Computed values

Task: estimate the GGA-PBEsol result for Ir3Pd (Pm-3m).
Answer: directionally averaged linear coefficient of thermal expansion (CTE) at room temperature 7.365 ppm/°C, Grüneisen parameter at room temperature 2.562, C_p at room temperature 101.52 J/(mol K) and entropy at 298.15 K 146.60 J/(mol K)

Q: What does LDA give for FK (Fm-3m)?
A: The directionally averaged linear coefficient of thermal expansion (CTE) at room temperature is 25.68 ppm/°C, the Grüneisen parameter at room temperature is 1.509, the C_p at room temperature is 48.28 J/(mol K) and the entropy at 298.15 K is 62.16 J/(mol K).
Measurements on it find a linear thermal expansion coefficient of 30 10⁻⁶/K, a Grüneisen parameter of 1.48 (expansion), a heat capacity of 49 J/(mol K) (298 K) and a standard entropy of 66.55 J/(mol K) (298 K).

Q: What does GGA-PBEsol give for ordered Sr0.5Ca0.5Mg2Sb2 (C2/m)?
A: The directionally averaged linear coefficient of thermal expansion (CTE) at room temperature is 13.77 ppm/°C, the Grüneisen parameter at room temperature is 1.251, the C_p at room temperature is 120.40 J/(mol K) and the entropy at 298.15 K is 185.20 J/(mol K).

Task: estimate the PET-OMAD-S (machine-learned potential) result for ordered In0.75Ga0.25Sb (P-43m).
Answer: directionally averaged linear coefficient of thermal expansion (CTE) at room temperature 6.458 ppm/°C, Grüneisen parameter at room temperature 0.684, C_p at room temperature 48.40 J/(mol K) and entropy at 298.15 K 86.20 J/(mol K)

Task: estimate the PET-OMAD-S (machine-learned potential) result for B2 BrCs (at 8 GPa).
Answer: directionally averaged linear coefficient of thermal expansion (CTE) at room temperature 14.33 ppm/°C, Grüneisen parameter at room temperature 1.609, C_p at room temperature 49.88 J/(mol K) and entropy at 298.15 K 90.86 J/(mol K)
When BrCs (Pm-3m) at ambient pressure is measured, the linear thermal expansion coefficient is 47.1 10⁻⁶/K (283 K), the Grüneisen parameter is 1.93 (expansion), the heat capacity is 51.8 J/(mol K) (298 K) and the standard entropy is 113.05 J/(mol K) (298 K).

Q: What does GGA-PBEsol give for c-AsB (at 9 GPa)?
A: The directionally averaged linear coefficient of thermal expansion (CTE) at room temperature is 2.861 ppm/°C, the Grüneisen parameter at room temperature is 0.717, the C_p at room temperature is 33.00 J/(mol K) and the entropy at 298.15 K is 30.22 J/(mol K).
In experiments on AsB (F-43m) at ambient pressure, the Grüneisen parameter is 0.82 (295 K, from measured expansion) and the standard entropy is 31.5 J/(mol K) (298 K). In experiments on AsB (zinc blende, F-43m) at ambient pressure, the linear thermal expansion coefficient is 3.6 10⁻⁶/K (300 K, single-crystal XRD plus neutron powder diffraction). In experiments on AsB (zincblende, F-43m) at ambient pressure, the heat capacity is 34 J/(mol K) (300 K).

Q: What does PET-OMAD-S (machine-learned potential) give for RbO2 (I4/mmm) (remark: doubtful)?
A: The directionally averaged linear coefficient of thermal expansion (CTE) at room temperature is 49.38 ppm/°C, the linear thermal expansion coefficient perpendicular to the c axis at room temperature is 61.44 ppm/°C, the α_c at room temperature is 25.27 ppm/°C, the Grüneisen parameter at room temperature is 2.114, the C_p at room temperature is 71.85 J/(mol K) and the entropy at 298.15 K is 109.65 J/(mol K).

Q: What does PET-OMAD-S (machine-learned potential) give for Cu3ScGa2O6 (C2/m)?
A: The directionally averaged linear coefficient of thermal expansion (CTE) at room temperature is 5.204 ppm/°C, the Grüneisen parameter at room temperature is 0.791, the C_p at room temperature is 236.9 J/(mol K) and the entropy at 298.15 K is 261.2 J/(mol K).

Q: What does GGA-PBE give for rock-salt RbBr (Fm-3m)?
A: The directionally averaged linear coefficient of thermal expansion (CTE) at room temperature is 43.97 ppm/°C, the Grüneisen parameter at room temperature is 1.653, the C_p at room temperature is 52.70 J/(mol K) and the entropy at 298.15 K is 111.50 J/(mol K).
When it is measured, the linear thermal expansion coefficient is 37 10⁻⁶/K (NaCl structure, 283 K, dilatometer), the Grüneisen parameter is 1.46 (NaCl structure, high-temperature limit), the heat capacity is 52.84 J/(mol K) (298 K) and the standard entropy is 109.96 J/(mol K) (298 K).

Q: What does GGA-PBEsol give for monteponite (CdO)?
A: The directionally averaged linear coefficient of thermal expansion (CTE) at room temperature is 12.79 ppm/°C, the Grüneisen parameter at room temperature is 1.971, the C_p at room temperature is 45.72 J/(mol K) and the entropy at 298.15 K is 57.00 J/(mol K).
In the lab, it shows a linear thermal expansion coefficient of 14.33 10⁻⁶/K (305 to 1005 K), a heat capacity of 43.43 J/(mol K) (B1, 298 K) and a standard entropy of 54.8 J/(mol K) (298.15 K, evaluated compilation).

Q: What does PET-OMAD-S (machine-learned potential) give for Cu3Rh (Pm-3m)?
A: The directionally averaged linear coefficient of thermal expansion (CTE) at room temperature is 14.13 ppm/°C, the Grüneisen parameter at room temperature is 2.333, the C_p at room temperature is 96.92 J/(mol K) and the entropy at 298.15 K is 129.92 J/(mol K).

Task: estimate the GGA-PBEsol result for B2 AlRu.
Answer: directionally averaged linear coefficient of thermal expansion (CTE) at room temperature 7.861 ppm/°C, Grüneisen parameter at room temperature 1.828, C_p at room temperature 45.84 J/(mol K) and entropy at 298.15 K 50.82 J/(mol K)

Task: estimate the GGA-PBEsol result for Cu3Li (Pm-3m).
Answer: directionally averaged linear coefficient of thermal expansion (CTE) at room temperature 17.50 ppm/°C, Grüneisen parameter at room temperature 1.756, C_p at room temperature 92.20 J/(mol K) and entropy at 298.15 K 113.68 J/(mol K)

Q: What does PET-OMAD-S (machine-learned potential) give for B2 CoAl (Pm-3m) (at 6 GPa)?
A: The directionally averaged linear coefficient of thermal expansion (CTE) at room temperature is 8.625 ppm/°C, the Grüneisen parameter at room temperature is 1.662, the C_p at room temperature is 42.70 J/(mol K) and the entropy at 298.15 K is 39.74 J/(mol K).
Experiment gives CoAl (cubic, Pm-3m) at ambient pressure a standard entropy of 54.4 J/(mol K) (298 K).

Q: What does PET-OMAD-S (machine-learned potential) give for FLi?
A: The directionally averaged linear coefficient of thermal expansion (CTE) at room temperature is 32.94 ppm/°C, the Grüneisen parameter at room temperature is 1.858, the C_p at room temperature is 42.96 J/(mol K) and the entropy at 298.15 K is 36.16 J/(mol K).
Measurements on it find a linear thermal expansion coefficient of 37 10⁻⁶/K (273 to 373 K), a Grüneisen parameter of 1.58 (283 K), a heat capacity of 41.815 J/(mol K) (single crystal, 298.15 K) and a standard entropy of 35.9 J/(mol K) (cubic, 298 K).

Task: estimate the PET-OMAD-S (machine-learned potential) result for NaI (Fm-3m).
Answer: directionally averaged linear coefficient of thermal expansion (CTE) at room temperature 44.25 ppm/°C, Grüneisen parameter at room temperature 1.685, C_p at room temperature 52.30 J/(mol K) and entropy at 298.15 K 99.10 J/(mol K)
Measurements on it find a linear thermal expansion coefficient of 48 10⁻⁶/K (NaCl type), a Grüneisen parameter of 1.59 (298.15 K, thermodynamic), a heat capacity of 12.4 cal/(mol K) (298 K) and a standard entropy of 98.5 J/(mol K) (298 K).

Q: What does PET-OMAD-S (machine-learned potential) give for zinc-blende ZnS (F-43m) (at 2.5 GPa)?
A: The directionally averaged linear coefficient of thermal expansion (CTE) at room temperature is 5.079 ppm/°C, the Grüneisen parameter at room temperature is 0.667, the C_p at room temperature is 44.76 J/(mol K) and the entropy at 298.15 K is 58.00 J/(mol K).
Measurements on ZnS (F-43m) at ambient pressure find a heat capacity of 46 J/(mol K) (298.15 K, evaluated table of thermochemical data). Measurements on ZnS (sphalerite, F-43m) at ambient pressure find a standard entropy of 57.74 J/(mol K) (298 K). Measurements on ZnS (zincblende, F-43m) at ambient pressure find a linear thermal expansion coefficient of 6.36 10⁻⁶/K (300 K) and a Grüneisen parameter of -0.14 (low-temperature limit, from thermal expansion).

Task: estimate the GGA-PBEsol result for rock-salt SbY.
Answer: directionally averaged linear coefficient of thermal expansion (CTE) at room temperature 10.36 ppm/°C, Grüneisen parameter at room temperature 1.447, C_p at room temperature 49.14 J/(mol K) and entropy at 298.15 K 78.82 J/(mol K)

Q: What does GGA-PBEsol give for C3NTi4 (Pm-3m)?
A: The directionally averaged linear coefficient of thermal expansion (CTE) at room temperature is 6.041 ppm/°C, the Grüneisen parameter at room temperature is 1.688, the C_p at room temperature is 140.32 J/(mol K) and the entropy at 298.15 K is 101.52 J/(mol K).

Task: estimate the GGA-PBEsol result for rock-salt NZr.
Answer: directionally averaged linear coefficient of thermal expansion (CTE) at room temperature 6.084 ppm/°C, Grüneisen parameter at room temperature 1.775, C_p at room temperature 39.92 J/(mol K) and entropy at 298.15 K 37.32 J/(mol K)
Measurements on NZr (Fm-3m) find a linear thermal expansion coefficient of 7.2 10⁻⁶/K (cubic, 293 to 1273 K), a heat capacity of 40.4 J/(mol K) (298 K) and a standard entropy of 9.29 cal/(mol K) (298 K, S298 - S0, without zero-point entropy).

Task: estimate the GGA-PBE result for Nb (at 3 GPa).
Answer: directionally averaged linear coefficient of thermal expansion (CTE) at room temperature 7.100 ppm/°C, Grüneisen parameter at room temperature 1.650, C_p at room temperature 25.11 J/(mol K) and entropy at 298.15 K 35.73 J/(mol K)
Measurements on Nb (Im-3m) at ambient pressure find a Grüneisen parameter of 1.59 (298 K, ultrasonic bulk modulus with handbook expansion and heat capacity) and a heat capacity of 24.6 J/(mol K) (standard conditions). Measurements on Nb (bcc, Im-3m) at ambient pressure find a linear thermal expansion coefficient of 7.5 10⁻⁶/K and a standard entropy of 36.4 J/(mol K) (298.15 K).

Task: estimate the GGA-PBEsol result for TaV (Pm-3m).
Answer: directionally averaged linear coefficient of thermal expansion (CTE) at room temperature 7.287 ppm/°C, Grüneisen parameter at room temperature 1.647, C_p at room temperature 50.16 J/(mol K) and entropy at 298.15 K 71.38 J/(mol K)

Task: estimate the GGA-PBEsol result for rock-salt SnTe.
Answer: directionally averaged linear coefficient of thermal expansion (CTE) at room temperature 18.06 ppm/°C, Grüneisen parameter at room temperature 2.055, C_p at room temperature 50.84 J/(mol K) and entropy at 298.15 K 99.70 J/(mol K)
In experiments on SnTe (Fm-3m), the linear thermal expansion coefficient is 21.3 10⁻⁶/K (298 K), the heat capacity is 51.5 J/(mol K) (298.15 K) and the standard entropy is 103 J/(mol K) (cubic).

Q: What does PET-OMAD-S (machine-learned potential) give for Rh?
A: The directionally averaged linear coefficient of thermal expansion (CTE) at room temperature is 8.358 ppm/°C, the Grüneisen parameter at room temperature is 2.391, the C_p at room temperature is 23.82 J/(mol K) and the entropy at 298.15 K is 29.75 J/(mol K).
As measured, it has a linear thermal expansion coefficient of 8.5 10⁻⁶/K (fcc (A1), 273 to 373 K), a Grüneisen parameter of 2.3 (fcc, 293 K), a heat capacity of 24.98 J/(mol K) (298 K) and a standard entropy of 31.6 J/(mol K) (298.15 K).

Q: What does PET-OMAD-S (machine-learned potential) give for AlBN2 (Cm)?
A: The directionally averaged linear coefficient of thermal expansion (CTE) at room temperature is 3.601 ppm/°C, the Grüneisen parameter at room temperature is 1.032, the C_p at room temperature is 52.36 J/(mol K) and the entropy at 298.15 K is 31.212 J/(mol K).

Q: What does PET-OMAD-S (machine-learned potential) give for ordered K2Te0.5Se0.5 (P4/mmm)?
A: The directionally averaged linear coefficient of thermal expansion (CTE) at room temperature is 31.07 ppm/°C, the Grüneisen parameter at room temperature is 1.398, the C_p at room temperature is 76.35 J/(mol K) and the entropy at 298.15 K is 140.19 J/(mol K).

Q: What does PET-OMAD-S (machine-learned potential) give for AlSb (at 6 GPa)?
A: The directionally averaged linear coefficient of thermal expansion (CTE) at room temperature is -1.697 ppm/°C, the Grüneisen parameter at room temperature is -0.280, the C_p at room temperature is 44.50 J/(mol K) and the entropy at 298.15 K is 65.38 J/(mol K).
Experimentally, AlSb (F-43m) at ambient pressure has a Grüneisen parameter of 0.6 (high-temperature value, thermal expansion). Experimentally, AlSb (sphalerite, F-43m) at ambient pressure has a heat capacity of 45.68 J/(mol K) (273.2 K, calorimetry). Experimentally, AlSb (zincblende, F-43m) at ambient pressure has a linear thermal expansion coefficient of 3.7 10⁻⁶/K (300 K) and a standard entropy of 63 J/(mol K) (298 K).

Task: estimate the GGA-PBEsol result for CHf4N3 (Pm-3m).
Answer: directionally averaged linear coefficient of thermal expansion (CTE) at room temperature 5.785 ppm/°C, Grüneisen parameter at room temperature 1.761, C_p at room temperature 157.36 J/(mol K) and entropy at 298.15 K 167.36 J/(mol K)

Task: estimate the PET-OMAD-S (machine-learned potential) result for BrClH2Sr2 (P4mm).
Answer: directionally averaged linear coefficient of thermal expansion (CTE) at room temperature 25.36 ppm/°C, Grüneisen parameter at room temperature 1.762, C_p at room temperature 115.80 J/(mol K) and entropy at 298.15 K 170.34 J/(mol K)

Task: estimate the GGA-PBEsol result for zinc-blende AlP (F-43m).
Answer: directionally averaged linear coefficient of thermal expansion (CTE) at room temperature 2.889 ppm/°C, Grüneisen parameter at room temperature 0.451, C_p at room temperature 41.32 J/(mol K) and entropy at 298.15 K 42.46 J/(mol K)
As measured, AlP (F-43m) has a linear thermal expansion coefficient of 4.5 10⁻⁶/K (zinc blende), a heat capacity of 42 J/(mol K) (298 K) and a standard entropy of 47.3 J/(mol K) (zincblende, 298.15 K).

Task: estimate the PET-OMAD-S (machine-learned potential) result for CsCl-type MgY.
Answer: directionally averaged linear coefficient of thermal expansion (CTE) at room temperature 15.63 ppm/°C, Grüneisen parameter at room temperature 1.283, C_p at room temperature 48.44 J/(mol K) and entropy at 298.15 K 73.60 J/(mol K)

Q: What does PET-OMAD-S (machine-learned potential) give for In4N3Sb (P-43m)?
A: The directionally averaged linear coefficient of thermal expansion (CTE) at room temperature is 5.054 ppm/°C, the Grüneisen parameter at room temperature is 0.764, the C_p at room temperature is 174.16 J/(mol K) and the entropy at 298.15 K is 239.12 J/(mol K).